DFT results

GdGa2 [P6/mmm], +3% uniaxial strain along [1-100], other dimensions held; DFT-r2SCAN; density of states within about 0.2 eV of the Fermi level: 0.370 states/eV per atom; mean Fermi velocity: 6.324 10⁵ m/s; spin polarisation near the Fermi level: -7.46 %; largest spin moment on one atom: 6.875 μB; energy relative to the unstrained cell: 10.57 meV/atom; uniaxial stress, positive in tension: 5.259 GPa
ε-Fe3N; SCAN; density of states within about 0.2 eV of the Fermi level: 0.542 states/eV per atom; spin polarisation near the Fermi level: -57.12 %; largest spin moment on one atom: 2.360 μB [lab value: ordered moment = 2 μB (powder, for Fe, SQUID magnetometry)]